Simulation summary

Bi3Ca10Sb3 (space group P-62m, No. 189) by HSE06 → calculated band gap 0.00 eV
MnNa3Sb2Se6 (space group C2/m, No. 12) by HSE06 → calculated band gap 0.00 eV
InLa3Ru (space group P63/mmc, No. 194) by HSE06 → calculated band gap 0.00 eV
C12H13NO3 (space group P21, No. 4) by HSE06 → calculated band gap 4.27 eV
CaCeF6 (space group Fm-3m, No. 225) by HSE06 → calculated band gap 5.54 eV
Hf2MoS8Ta (space group P3m1, No. 156) by rSCAN → calculated band gap 0.00 eV
GdIr3O6 (space group C2/m) by r2SCAN → calculated band gap 2.02 eV
BiS3Sc (space group R3c, No. 161) by HSE06 with spin-orbit coupling → calculated band gap 1.63 eV
defect chalcopyrite CdIn2Te4 (space group I-4, No. 82), external pressure of 1 GPa by DD-r2SCANH → calculated band gap 1.89 eV; vs experiment: CdIn2Te4 (I-4) at ambient pressure: band gap = 1.27 eV (optical absorption)
Ba3GaO9Pu2 (space group P-3m1, No. 164) by HSE06 → calculated band gap 1.39 eV
CuLuRaSe3 (space group Cmcm, No. 63) by r2SCAN+rVV10 → calculated band gap 1.21 eV
Fe7Co8Sn (space group I4/mmm) by r2SCAN → calculated band gap 0.00 eV
Cu3PdSr3 (space group C2/m, No. 12) by r2SCAN → calculated band gap 0.00 eV
apatite-type As3FO12Sr5 by HSE06 → calculated band gap 6.10 eV
BBaNO (space group P21/c, No. 14) by HSE06 → calculated band gap 4.05 eV
Al2GaIn3P6 (space group Pmm2, No. 25) by PBEsol → calculated band gap 1.40 eV
SV2Zr (space group Cmcm, No. 63) by r2SCAN → calculated band gap 0.00 eV
Ce(SO4)2·4H2O (space group Fddd) by HSE06 → calculated band gap 2.70 eV
Li2O7PbTa2 (space group I4/mmm, No. 139) by HSE06 → calculated band gap 3.51 eV
YBiV2O8 (space group I-4m2) by HSE06 → calculated band gap 4.05 eV; vs experiment: Bi0.5Y0.5VO4 (alloy, I41/amd): band gap = 2.7 eV (diffuse reflectance onset)
MoSi2Zr2 (space group P4/mbm, No. 127) by PBEsol → calculated band gap 0.00 eV
Ca2N3P (space group Cmc21, No. 36) by r2SCAN → calculated band gap 2.69 eV
SbSiTi(100) surface (space group P4/nmm, No. 129), 10.8 Å thin film by vdW-DF-cx → calculated band gap 0.00 eV
C14H24LiP (space group P-1, No. 2) by HSE06 → calculated band gap 5.32 eV
F5Rb2Ti(010) surface (space group Immm, No. 71), 12.6 Å thin film by HSE06 (remark: doubtful) → calculated band gap 1.15 eV
As2Ga2InSb (space group P3m1, No. 156) by HLE17 → calculated band gap 0.00 eV
Gd2Ir2Be (space group Immm) by r2SCAN → calculated band gap 0.00 eV
Ba2CaF6 (space group Immm, No. 71), lattice fixed to that of Ba2PbF6 by HSE06 → calculated band gap 8.33 eV
TiNb2C2 (space group R-3m) by HSE03 → calculated band gap 0.00 eV
Cr13Mn2S20 (space group P-1, No. 2) by HSE06 → calculated band gap 1.03 eV
Co2Mo3RuSi3(11-20) surface (space group P3m1, No. 156), 5.9 Å thin film by r2SCAN → calculated band gap 0.00 eV
Hg4S3Te3Zn2 (space group P3m1, No. 156) by B3LYP → calculated band gap 0.60 eV